Computed values

| formula | space group | case | functional | remark | result |
|---|---|---|---|---|---|
| monoclinic NaGdBr4 | P2/c | - | an estimate of Ce³⁺'s light (PBEsol ΔSCF and a learned potential's force constants) | - | estimated Ce³⁺ Stokes shift 0.14 eV; estimated spectral width of each of the two luminescence bands of trivalent cerium at 300 K 142 meV |
| Na4Al3Ge3O12Br sodalite | - | at 300 K | DFT (r2SCAN) | - | phonon frequency at which cumulative κ_lat reaches 50% of the total 34 cm⁻¹; phonon frequency at which cumulative κ_lat reaches 90% of the total 109 cm⁻¹ |
| BaSi2O2N2 | Cmc21 | - | DFT (r2SCAN) | - | electric field gradient (EFG) Vzz at barium nuclei 11.1 ×10²¹ V/m²; ηQ(Ba) 0.63; abs(CQ) for Ba 63.1 MHz; highest pure quadrupole resonance frequency of barium 33.6 MHz; electric field gradient (EFG) Vzz at silicon nuclei -2.00 ×10²¹ V/m²; ηQ(Si) 0.45 |
| tetragonal Ba2Mg3In5 | P-4m2 | - | DFT (r2SCAN) | - | 5d-projected local density of states at the Fermi level per eV per barium atom 0.44; 5s-projected local density of states at the Fermi level per eV per indium atom 0.037; 5p-projected local density of states at the Fermi level per eV per indium atom 0.50 |
| Fd-3m MgCu2(110) grown on Pna21 BeSiN2(010) | - | - | r2SCAN+rVV10 | this method failed a lab check: work of separation | work of separation per unit area 1.84 J/m2 |
| cubic ZrRhCuIn | F-43m | - | WC | - | mean density of states in a window of roughly ±0.2 eV centred on EF 0.722 states/eV per atom; average vF 3.562 10⁵ m/s |
| cubic Sr4CuFe3O12 | Im-3m | - | hybrid DFT (HSE06) | - | maximum absolute local magnetic moment on Fe (atomic-sphere integration) 3.31 μ_B; maximum absolute local magnetic moment on Cu (atomic-sphere integration) 1.07 μ_B; maximum absolute local magnetic moment on O (atomic-sphere integration) 0.14 μ_B |
| Ac2Ni2Br | R-3m | - | r2SCAN+rVV10 | - | Ni–Ni nearest-neighbor distance 2.40 angstrom; shortest Ac–Ni bond length 3.07 angstrom; shortest Ac–Br bond length 3.46 angstrom |
| amorphous As35Te65 | - | - | r2SCAN+rVV10 | a learned potential made the glass; its conductivities tend to be high | minimum thermal conductivity at 300 K (Cahill-Pohl model) 0.25 W/(m·K); Cahill minimum lattice thermal conductivity κ_min at high temperature 0.25 W/(m·K); compressional wave velocity 2.24 km/s; transverse sound velocity 1.20 km/s |
| rhombohedral Ba3La4O9 | R3 | yttrium-on-lanthanum substitution (YLa) (site 4 of 4), 1 in 8 | DFT (r2SCAN) | - | substitutional energy -0.92 eV |
| M'-YTaO4 | P2/c | - | r2SCAN for the defects, against the other code's G0W0 band edges | - | p-type pinning energy E_pin(p) − E_VBM(G₀W₀) 1.61 eV; E_CBM(G0W0) − EF at the n-type doping limit 0.54 eV |
| tetragonal IrCuAl3 | I4mm | - | DFT-PBEsol | - | formation energy from the elements -0.40 eV per atom |
| monoclinic Cr2PaNpO8 | C2 | - | r2SCAN+U | - | E above hull 80 meV atom⁻¹; ρ_calc 8.28 g/cm3 |
| tetragonal Hf5Fe4Co | P4/mmm | - | DFT (r2SCAN) | - | total magnetic moment per atom 0.00 μ_B/atom |
| CaSnS2 | P21/m | at 300 K | r2SCAN+rVV10 | - | lattice thermal conductivity κL of an individual 100 nm crystallite along the a axis 1.9 W/(m·K); b-axis κph within one 100 nm crystallite 2.5 W/(m·K); κL ∥ c (within one 100 nm grain) 0.91 W/(m·K) |
| CaNi3Zn2 | P6/mmm | on the lattice of CaNi3Al2 | DFT-PBEsol | - | ρ0λ within the basal plane 21.05 10⁻¹⁶ Ω m²; c-axis resistivity–mean free path product 6.869 10⁻¹⁶ Ω m² |
| tetragonal Tb9Sb5O5 | P4/n | - | DFT (r2SCAN) | - | spectral width of the indefinite-permittivity range 0.35 eV; average imaginary part of the interband relative permittivity (800–2500 nm) 2.8 |
| Dion–Jacobson layered perovskite CsBiNb2O7 | - | - | DFT (r2SCAN) | signs depend on the cell's orientation | clamped-ion electro-optic coefficient r33 1.58 pm/V; clamped-ion electro-optic coefficient r42 0.29 pm/V; clamped-ion electro-optic coefficient r23 0.28 pm/V; clamped-ion electro-optic coefficient r51 -0.02 pm/V; clamped-ion electro-optic coefficient r13 -0.02 pm/V |
| monoclinic Sr3MgGe2O8 | C2/c | - | DFT (r2SCAN) | - | static dielectric constant 15.5 |
| LiGa3 | Cmmm | - | DFT (r2SCAN) | - | mean density of states in a window of roughly ±0.2 eV centred on EF 0.324 states/eV per atom; average vF 11.94 10⁵ m/s |
| monoclinic FeNi3Ge3As | Pm | - | DFT (r2SCAN) | - | shear modulus μ 73 GPa; elastic modulus 186 GPa |
| double perovskite La2MgTiO6 | - | - | hybrid DFT (HSE06) | - | formation energy from the elements -3.40 eV per atom |
| NiB4 | Cm | - | DFT (r2SCAN) | - | 3d-projected local density of states at the Fermi level per eV per nickel atom 0.50; 2p-projected local density of states at the Fermi level per eV per boron atom 0.094 |
| rhombohedral ZrSHCl | R3m | - | rVV10 | - | formation energy from the elements -1.46 eV per atom |
| orthorhombic Rb3GaBi2 | Ibam | - | r2SCAN+rVV10 | - | atomic volume 43.0 A^3/atom |
| cubic LiBa4Pa3S12 | Im-3m | - | r2SCAN+rVV10 | - | ηQ(Pa) 0.00 |
| tetragonal Na2CaPt2 | I4/mmm | - | DFT (r2SCAN) | - | ρ_calc 7.72 g/cm3; formation energy ΔEcp relative to the most competing phases 228 meV atom⁻¹; energy of cohesion 3.51 eV per atom; DOS at the Fermi level 0.23 per eV per atom |
| Pm-3m LaZn(100) on I41md NbAs(001), fit 2 | - | - | r2SCAN+rVV10 | - | shortest nearest-neighbor distance across the interface 2.54 angstrom |
| tetragonal Ag(XeF2)2(PF6) | I4/mcm | conduction-band electrons | HSE06 with spin–orbit coupling | - | thermoelectric power (TEP) at 900 K with doping of 1e+18 per cubic centimetre -737 μV/K; thermoelectric power (TEP) at 900 K with doping of 1e+19 per cubic centimetre -539 μV/K; thermoelectric power (TEP) at 900 K with doping of 1e+20 per cubic centimetre -342 μV/K; thermoelectric power (TEP) at 900 K with doping of 1e+21 per cubic centimetre -156 μV/K |
| monoclinic Ti6TaMo2 | C2/m | - | DFT (r2SCAN) | metallic, and in good metals electrons carry most of the heat | B/G 2.46; longitudinal speed of sound 5.50 km/s; speed of sound (transverse waves) 2.83 km/s; average acoustic velocity 3.17 km/s; T_Debye 368 K; minimum phonon thermal conductivity 0.95 W/(m·K) |
| triclinic C24H20Cd2Cl2N12O2 | P-1 | - | r2SCAN+rVV10 | - | electron DOS effective mass 4.9 m_0; effective DOS Nc (T = 300 K) 2.8e+20 per cm³; energy offset of the second conduction band from the first 0.07 eV; valence-band hole effective mass 6.5 m_0; hole DOS effective mass 7.7 m_0; effective density of states in the valence band at 300 K 5.3e+20 per cm³ |
| orthorhombic RhZnGa | Pmmm | - | DFT (r2SCAN) | - | Re εr at 633 nm wavelength -5.1; optical dielectric constant (imaginary part, 633 nm) 6.3 |